Computed values

CdSbP [#5], S substituting for P | DD-RSH-CAM | ε(1+/0) − E_v 0.65 eV | E_c − ε(1+/0) 0.00 eV
Gd2Mo2O7 [#88] | r2SCAN+U | μ_0M 1.50 T | min(E_non-FM) − E_FM 1 meV per magnetic atom; vs observed: Gd2Mo2O7 (cubic pyrochlore, Fd-3m): saturation moment per atom 1.436 μB (powder, 2.5 K, magnetisation)
CsCl-type TlI [#221], p-type carriers | HSE06+SOC | thermoelectric power at 600 K and a carrier density of 1e+18 cm⁻³ 736 uV/K | thermoelectric power at 600 K and a carrier density of 1e+19 cm⁻³ 538 uV/K | thermoelectric power at 600 K and a carrier density of 1e+20 cm⁻³ 351 uV/K | thermoelectric power at 600 K and a carrier density of 1e+21 cm⁻³ 184 uV/K
Ca2Ir2P [C2/c] | DFT-r2SCAN | average partial charge on calcium by Bader partitioning 1.36 e | average partial charge on iridium by Bader partitioning -1.19 e | average partial charge on phosphorus by Bader partitioning -0.35 e
Sb2Se3 (100) [Pnma] on a BeSe (100) [F-43m] substrate | r2SCAN+rVV10 with HSE06 band edges | barrier height for holes going from Sb2Se3 to BeSe -0.22 eV | barrier height for electrons going from BeSe to Sb2Se3 -2.22 eV
Fe2Ge2O3Cl8 [P-3] | derived from the RPA on the spins' coupling (on r2SCAN+U's orbitals) | RPA stabilization energy of the lowest antiferro- or ferrimagnetic order over FM 399 meV per magnetic atom
MgGa2S4 [#15] | PBE0 | formation enthalpy -1.1 eV/atom
Ca2AsF [#59] | DFT-r2SCAN | modulus of rigidity (G) 33 GPa | Young's modulus 82 GPa
ZnBeSe2 [#33], negative charge carriers (e⁻) | HSE06+SOC | thermoelectric power at 900 K and a carrier density of 1e+18 cm⁻³ -618 uV/K | thermoelectric power at 900 K and a carrier density of 1e+19 cm⁻³ -427 uV/K | thermoelectric power at 900 K and a carrier density of 1e+20 cm⁻³ -266 uV/K | thermoelectric power at 900 K and a carrier density of 1e+21 cm⁻³ -130 uV/K
HfCrCo4 [#216] | DFT-r2SCAN | ε_1 at 633 nm -2.4 | optical dielectric constant (imaginary part, 633 nm) 27
ordered In0.125Al0.875N [#8], Mg substituting for Al, Wyckoff site 2a, x = 0.09, y = 0, z = 0.67 | r2SCAN with HSE06 band edges (remark: further charges may be stable) | ε(0/1-) − E_v 0.88 eV | E_c − ε(0/1-) 3.65 eV
AlInAs2 (100) [P-4m2] [zincblende (110)] covered by CuInSe2 (110) [I-42d] | r2SCAN+rVV10 | interface separation work (W_sep) 1.44 J m-2 | shortest interatomic distance across the interface 2.36 Å | dipole at the interface -0.03 eV